First-principles data

HfSe$_2$ (space group R$\bar{3}$m)
functional: r²SCAN+D3(BJ)
theoretical direct gap E$_g$,dir: 1.751 eV
measured: HfSe2 (1T, P-3m1): smallest direct gap = 2.02 eV (reflectivity)

NdBi$_2$O$_4$Br (space group P4/mmm)
functional: r²SCAN with HSE06 band edges
p-type Fermi-level pinning energy relative to the valence band maximum: 0.80 eV
depth of the n-type pinning level below E$_C$: -0.44 eV

CaAlF6 (space group Fm-3m)
functional: HSE06 hybrid DFT
lowest ω$_{opt}$(Γ) (< 0 if imaginary): 51.00 cm^-1

Ca4Rh3 (space group C2/c)
functional: r2SCAN meta-GGA
second-order elastic constant C$_{11}$: 81.0 GPa
second-order elastic constant C$_{12}$: 26.6 GPa
second-order elastic constant C$_{13}$: 38.3 GPa
second-order elastic constant C$_{22}$: 62.4 GPa
second-order elastic constant C$_{23}$: 34.6 GPa
second-order elastic constant C$_{33}$: 79.3 GPa

alpha-SnSe (space group Pnma)
functional: r2SCAN meta-GGA
hole Fröhlich polaron binding energy: 11 meV
Fröhlich binding energy for electrons: 9 meV

Cu$_2$HgSiTe$_2$Se$_2$ (space group C2), P$_{Si}$ defect
functional: r²SCAN+rVV10 with HSE06 band edges
no. of unpaired e⁻ (charge +1): 0.00
no. of unpaired e⁻ (charge 0): 1

Pa$_2$ICl$_8$ (space group C2/m)
functional: HSE06 hybrid DFT
magnitude of the largest Pa magnetic moment within atomic spheres: 0.42 μ_B

Cu$_2$GeO$_3$ (space group Imm2)
functional: r²SCAN with spin–orbit coupling
remark: The undoped crystal's own electrons and holes change the coefficient by 10 μV/K or more up to 10²⁰ per cm³ at 300 K, up to 10²¹ at 600 K and up to 10²¹ at 900 K, and the second set's often at heavier doping and lower temperature too. Those values, of which some even have their sign reversed, hang on the gap, and on giving electrons and holes the same relaxation time. r2SCAN can close a real gap. HSE06 gives these bands a gap of 1.30 eV
intrinsic thermopower at 300 K: -77 μV K⁻¹
intrinsic thermopower at 600 K: -82 μV K⁻¹
intrinsic thermopower at 900 K: -92 μV K⁻¹